Simulation summary

crystal & symmetry & lab value & functional & result \\
\hline
trigonal Fe2Al & P-3m1 & - & r2SCAN & G 83 GPa; Young's modulus (Y) 211 GPa \\
hexagonal Cd5(AsO4)3Cl & P63/m & - & r2SCAN & G 31.4 GPa; Young's modulus (Y) 84.7 GPa; Poisson's ratio ν 0.35; theoretical density 5.84 g cm⁻³; bulk modulus 92.6 GPa; universal elastic anisotropy index 0.24 \\
hexagonal Nb3TeS3 & P63/m & - & r2SCAN+rVV10 & G 40 GPa; Young's modulus (Y) 102 GPa \\
tetragonal Y2Pd4ZnSn3 & P-4m2 & - & r2SCAN & G 20.3 GPa; Young's modulus (Y) 57.3 GPa; Poisson's ratio ν 0.41; theoretical density 8.23 g cm⁻³; bulk modulus 106 GPa; universal elastic anisotropy index 0.56 \\
NbC & P63/mmc & NbC (Fm-3m): shear modulus = 198 GPa (room-temperature experiment of Brown et al. 1966), Young's modulus = 455 GPa (nanoindentation), bulk modulus = 296 GPa; NbC (cubic, Fm-3m): Poisson's ratio = 0.22 (293 K); NbC (rock-salt, Fm-3m): density = 7.6 g/cm³ & r2SCAN & G 175 GPa; Young's modulus (Y) 442 GPa; Poisson's ratio ν 0.26; theoretical density 7.75 g cm⁻³; bulk modulus 311 GPa; universal elastic anisotropy index 0.09 \\
tetragonal Ca5InGa2 & I4/mcm & - & r2SCAN & G 20.4 GPa; Young's modulus (Y) 50.5 GPa; Poisson's ratio ν 0.24; theoretical density 3.11 g cm⁻³; bulk modulus 32.2 GPa; universal elastic anisotropy index 1.0 \\
CeAsS & Pnma & - & r2SCAN & G 48.3 GPa; Young's modulus (Y) 118 GPa; Poisson's ratio ν 0.22; theoretical density 5.94 g cm⁻³; bulk modulus 69.2 GPa; universal elastic anisotropy index 0.21 \\
monoclinic Ga26O3N21 & Pm & - & r2SCAN & G 88 GPa; Young's modulus (Y) 226 GPa \\